DFT results

compound; space group; case; method; bulk modulus [GPa]; experimental value
Ba3Pd7Cu2; R-3m; -; DFT-r2SCAN; 90; -
hafnium nickel germanide Hf2NiGe; P21/m, no. 11; -; DFT-r2SCAN; 153; -
manganese gallium oxide MnGa3O6; P1, no. 1; -; r2SCAN+U; 213; -
BaCdPCl; R3m, no. 160; cell parameters taken from BaSrPCl; PET-MAD-S 1.6 (machine-learned potential); 13; -
barium nickel sulfide BaNiS2; Cmcm, no. 63; -; DFT-r2SCAN; 49; -
forsterite (dimagnesium silicate); Pnma, no. 62; -; r2SCAN0; 139; bulk modulus 129 GPa (olivine, single crystal, Brillouin scattering)
ordered Hf0.5Ti0.5Sb0.5As0.5; P63mc, no. 186; -; DFT-r2SCAN; 115; -
Zr-Zn-Al compound Zr2ZnAl; Pmmm, no. 47; -; DFT-PBEsol; 110; -
hafnium niobium nitride HfNbN; P4/nmm, no. 129; -; DFT-r2SCAN; 220; -
vanadium iron arsenide VFeAs2; P21/m, no. 11; -; DFT-r2SCAN; 96; -
Sc2Ti3CN4; Cmcm, no. 63; -; DFT-r2SCAN; 249; -
Sc6SnGe2Te3; C2/m, no. 12; -; DFT-r2SCAN; 68; -